With DFT-r2SCAN, we obtain for Mg17YLa (R3m) (remark: metallic, and in good metals electrons carry most of the heat) a bulk-to-shear modulus ratio of 1.29, a longitudinal wave velocity of 5.98 km s⁻¹, a S-wave velocity V_S of 3.69 km s⁻¹, an average sound speed v_avg of 4.07 km s⁻¹, a θ_D of 418 K and a minimal lattice thermal conductivity (k_min) of 0.89 W m⁻¹ K⁻¹.

With DFT-r2SCAN, we obtain for Zr2GeSi2 (C2/c) an avg. NN distance at the Ge site (4 neighbors) of 2.669 Å.

Calculations on Mn2CuTlCl8 (P-3) with r²SCAN+U+rVV10 yield an E above hull of 110 meV atom⁻¹, a crystal density of 3.83 g cm⁻³ and a formation energy with SOC of -1.120 eV/atom.

With r²SCAN+rVV10, we obtain for Cmcm SrSn(010)/F-43m gallium arsenide (110) (remark: this method failed a lab check: work of separation) a work of separation of 0.82 J m-2.

With DFT-r2SCAN, we obtain for Ca3Pt7Si2 (R-3m) an unscreened Drude plasma frequency ħω_p of 4.56 eV, a lowest of the three principal unscreened plasma energies of 3.48 eV, a −ε_1/ε_2 at 633 nm of 0.50, a solar absorptance of an opaque sample of 36 %, a daylight transmittance of a 10 nm film of 33 % and a width of the energy range where the principal components of Re ε differ in sign of 0.00 eV.

With DFT-r2SCAN, we obtain for a random alloy of MnCoSi0.5Ge0.5 (Pnma) a mean magnitude of m_s(Mn) inside atomic spheres of 3.44 μB, a mean magnitude of m_s(Co) inside atomic spheres of 0.80 μB, a mean magnitude of m_s(Ge) inside atomic spheres of 0.09 μB and a mean magnitude of m_s(Si) inside atomic spheres of 0.10 μB.

Calculations on HfSi5N8 (F-43m) with GFN1-xTB (tight binding) yield a lowest zone-centre optic mode frequency (negative when imaginary) of 148.0 cm⁻¹.

With DFT-HSE06, we obtain for Bi2MgO6 (C2/m) an energy at which optical absorption first reaches 10 per micrometre of 2.458 eV, a reflectance at 589 nm of 19.26 %, a n at 589 nm of 2.536, an imaginary refractive index (589 nm) of 0.245, a n at 193 nm of 1.920 and an imaginary refractive index (193 nm) of 0.773.

With DFT-r2SCAN, we obtain for FeW2 (I4/mcm) a L* (CIELAB colour) of 81, a color coordinate a* of 0.00, a CIE 1976 b* coordinate of 3 and a CIE 1976 a,b chroma of 3.

With DFT-r2SCAN, we obtain for In6S7 (P21/m) (at 300 K) a lattice thermal conductivity (κ_l) along [100] of 0.56 W m⁻¹ K⁻¹, a lattice thermal conductivity along the b axis of 1.0 W m⁻¹ K⁻¹ and a phonon thermal conductivity parallel to c of 0.44 W m⁻¹ K⁻¹.

Calculations on Bi3ScSe2Te4 (Pm) with r²SCAN+D3(BJ) yield a ΔH_f of -0.66 eV/atom.

With r²SCAN+rVV10, we obtain for CrBiSe3 (P2_1/m) a magnetization of 0.28 T.

In experiments on Co3S4 (Fd-3m), the volume is 14.84 Å³/atom (diffraction). Calculations on tricobalt tetrasulfide (Fd-3m) with optB88-vdW yield a volume of 14.6 Å³ per atom.

With DFT-HSE06, we obtain for CaCs2Br3Cl (Immm) a calculated direct band gap of 5.88 eV and a calculated band gap with SOC of 5.73 eV.

Calculations on PtSrGeSi (Cmcm) with DFT-r2SCAN yield a L* (CIELAB colour) of 70, a color coordinate a* of 3, a CIE 1976 b* coordinate of 0.00 and a CIE 1976 a,b chroma of 3.

Calculations on PtMg3Ba (Pm-3m) with DFT-r2SCAN yield a spin contribution to the total magnetic moment with SOC of 0.51 μB per formula unit.

Calculations on a (001)-oriented surface of K2U3O20I4 (P-1) with DFT-r2SCAN yield an E_surf of 0.32 J m-2.

With DFT-r2SCAN, we obtain for Co3Hf2Sc2 (R-3m) a plasma frequency of 2.93 eV, a v_F,rms of 3.31 ×10⁵ m/s, a ρ_0 × λ of 22.4 ×10⁻¹⁶ Ω m², a min. plasma freq. of 1.31 eV, an ω_p,max of 3.47 eV and a ρλ along the most favorable axis of 16.2 ×10⁻¹⁶ Ω m².

Calculations on Si2BP (I-42d) with derived from AMSET without the carriers' screening of phonons (r²SCAN's bands fitted to HSE06's, with spin-orbit coupling), and from the phonons' Boltzmann equation (r²SCAN+rVV10) yield a peak p-type ZT at 900 K with the lattice thermal conductivity scaled from 300 K of 0.144.

With r²SCAN+rVV10, we obtain for I41md TaP(103) on C2/m Al2O3(100) (remark: this method failed a lab check: work of separation) a work of separation of 0.38 J m-2.

Calculations on iridium disulfide (P-1) with r²SCAN+rVV10 yield a shortest Ir–S bond length of 2.32 Å.

With r²SCAN+rVV10, we obtain for TbTlS2 (R-3m) (at T = 300 K) a frequency at which the normalised accumulated lattice thermal conductivity for 100 nm crystallites reaches 50% of 83 cm⁻¹ and a frequency at which the normalised accumulated lattice thermal conductivity for 100 nm crystallites reaches 90% of 188 cm⁻¹.

Calculations on Ga8Pt3Y3 (C2/m) with DFT-r2SCAN yield a 4p orbital population per Ga atom (occupied states) of 2.2 and a gallium 4p band centre (filled states only, Fermi level at zero) of -3.76 eV.

Calculations on CuIn4AlS8 (P-42m) (on the lattice of CuIn4AlSe8) with DFT-r2SCAN yield a calculated bandgap energy of 0.54 eV.